Computed values

Compound & Symmetry & Case & Theory & Remark & Result & expt. \\
\hline
monoclinic EuV$_2$O$_6$ & C2/m & - & DFT-r2SCAN & - & calculated band gap 0.00 eV & - \\
orthorhombic Nd$_4$O$_4$Se$_3$ & Amm2 & n-type conduction & DFT-HSE06 & - & Seebeck coefficient at 600 K (doping 1e+18 per cm³) -570 μV/K; Seebeck coefficient at 600 K (doping 1e+19 per cm³) -374 μV/K; Seebeck coefficient at 600 K (doping 1e+20 per cm³) -195 μV/K; Seebeck coefficient at 600 K (doping 1e+21 per cm³) -63 μV/K & - \\
orthorhombic ditellurium bromide & Pnma & - & r2SCAN+rVV10 & - & bulk over shear modulus 1.86; longitudinal sound speed 2.61 km/s; transverse sound speed 1.46 km/s; mean sound speed 1.63 km/s; Debye temperature 151 K; minimum lattice thermal conductivity 0.30 W/(m K) & Te2Br (phase not stated): Debye temperature 135 K (calorimetric, low-temperature limit, from 1.5 to 5 K) \\
tetragonal Zr$_2$Se & P4/nmm & - & DFT-r2SCAN & - & volume 21.6 Å³ per atom & Zr2Se (Pnnm): volume 19.98 Å³/atom (diffraction) \\
W4VB6 & Cmmm & on the lattice of Ta4VB6 & SOGGA11 & - & density of states within about 0.4 eV of the Fermi level 0.474 states/eV per atom & - \\
monoclinic La$_2$Lu$_2$Te$_2$SeS & P2/m & - & DFT-PBEsol & - & density of states within about 0.4 eV of the Fermi level 0.464 states/eV per atom; shear modulus (Hill average) 30.74 GPa; Young's modulus (Hill average) 80.86 GPa; highest zone-centre vibration of the computed cell 319.7 cm⁻¹; energy of mixing from La4Te2SeS and Lu4Te2SeS in the P2/m structure 67.59 meV/atom; Poisson's ratio (Hill average) 0.315 & - \\
Cu2C3S3 & P-1 & - & r2SCAN + SOC & The undoped crystal's own electrons and holes change the coefficient by 10 μV/K or more up to 10²¹ per cm³ at 300 K, up to 10²¹ at 600 K and up to 10²¹ at 900 K, and the second set's often at heavier doping and lower temperature too. Those values, of which some even have their sign reversed, hang on the overlap, and on giving electrons and holes the same relaxation time. r2SCAN can close a real gap. HSE06 gives these bands no gap & undoped conductivity over relaxation time (best conducting, 300 K) 110 ×10¹⁸ per Ω m s; undoped conductivity over relaxation time (best conducting, 600 K) 110 ×10¹⁸ per Ω m s; undoped conductivity over relaxation time (best conducting, 900 K) 120 ×10¹⁸ per Ω m s; undoped conductivity over relaxation time (second, 300 K) 49 ×10¹⁸ per Ω m s; undoped conductivity over relaxation time (second, 600 K) 52 ×10¹⁸ per Ω m s; undoped conductivity over relaxation time (second, 900 K) 59 ×10¹⁸ per Ω m s & - \\
rhombohedral ZnAl$_2$SnO$_6$ & R3 & - & GW (G0W0@HSE06) & - & calculated band gap 5.53 eV & - \\
monoclinic C$_{13}$H$_{15}$N$_3$O$_2$ & P2$_1$/m & - & r2SCAN+rVV10 & - & formation energy -0.14 eV per atom & - \\
tetragonal PrZnGa$_3$ & I4mm & - & DFT-r2SCAN & - & bulk modulus 79 GPa & - \\
tetragonal Y$_4$ZnIn & P4/mmm & - & DFT-r2SCAN & - & electrons per atom (filled shells, In 5p) 2.4; band centre from the Fermi level (filled shells, In 5p) -1.87 eV & - \\
tetragonal Ca$_4$Sb$_2$N & I4/mmm & - & r2SCAN+rVV10 & - & width of hyperbolic range 0.02 eV; mean interband ε2 from 800 to 2500 nm 9.0 & - \\
Sc2GaAl2 & P4/mbm & - & DFT-r2SCAN & - & field gradient Vzz (Sc) -3.56 ×10²¹ V/m²; field gradient's asymmetry (Sc) 0.37; quadrupole coupling size (Sc) 18.9 MHz; highest NQR line (Sc) 4.00 MHz; field gradient Vzz (Ga) 0.51 ×10²¹ V/m²; field gradient's asymmetry (Ga) 0.00 & - \\
non-crystalline O$_{66.67}$Zr$_{33.33}$ & - & Ca$_{Zr}$ & DFT-HSE06 & this method failed its lab check; a learned potential made the glass & standard deviation over sites of the transition level above valence band (0/-1) 0.27 eV; standard deviation over sites of the transition level above valence band (-1/-2) 0.22 eV; standard deviation over sites of the transition level above valence band (0/-2) 0.19 eV & - \\
triclinic Ni$_2$CrV$_3$(PO$_4$)$_6$ & P1 & - & r2SCAN+U & - & calculated band gap 0.30 eV & - \\
trigonal Hf$_2$TiSiC$_4$ & P3m1 & - & DFT-r2SCAN & doubtful: two programs disagree under PBEsol & hole mass (harmonic mean over directions) 3.033 m_e & - \\
monoclinic LaLuNb$_2$O$_8$ & Cm & (001) plane strained biaxially by +2% & PET-MAD-S 1.6 (machine-learned potential) & - & volume 13.5 Å³ per atom & - \\
tetragonal spinel magnesium manganite & - & - & r2SCAN+U & - & volume 10.9 Å³ per atom & volume 10.88 Å³/atom (diffraction) \\
L12 Zr$_3$In & - & - & DFT-r2SCAN & - & mean ε2 of the transitions between bands from 800 to 2500 nm 49.6; mean absorption of a small sphere in water from 700 to 1350 nm 4.5 μm² per μm³; mean absorption of a small sphere in water from 400 to 700 nm 15.0 μm² per μm³ & - \\
chalcopyrite LiInTe2 & I-42d & at 300 K & r2SCAN+rVV10 & - & median free path (heat carriers) 110 nm; median speed (heat carriers) 1.4 km/s; median lifetime (heat carriers) 76 ps & - \\
orthorhombic Cs$_2$Cu$_2$Cl$_2$IBr & Amm2 & - & MACE-MPA-0 (machine-learned potential) & - & bulk modulus 15 GPa & - \\
NiGe2O5 & R3 & - & r2SCAN+U & - & calculated least direct gap 2.53 eV & - \\
monoclinic AlBN$_2$ & Cm & - & HSE06+BSE & - & binding energy of the lowest direct exciton 0.416 eV; energy of the lowest bright exciton 4.365 eV; refractive index at 589 nm with excitons 2.359 & - \\
cubic K2TeBr6 & Fm-3m & -1% uniaxial strain along [001] & DFT-HSE06 & - & mean electron effective mass 0.40 electron masses & - \\